Simulation summary

formula, space group, method, result, experimental value
Ruddlesden-Popper Ba₃Zr₂S₇, I4/mmm, r2SCAN+rVV10, elastic shear modulus 34.6 GPa; Young's modulus of elasticity 88.5 GPa; Poisson's ratio ν 0.28; density 4.26 g/cm³; bulk modulus (K) 67.2 GPa; AU 0.57, Ba3Zr2S7 (P42/mnm): Young's modulus 69 GPa (nanoindentation of a single crystal)
Li₂LaAlO₄, I4̄2m, PBEsol, average electron effective mass 0.79 mₑ, -
DyAlO3, Pnma, r2SCAN, main Raman peak position 348 cm-1; average electronic permittivity εel 3.86, -
CoCu₄Ti₇, Cmm2, PBEsol, average volume per atom 14.4 Å³/atom, -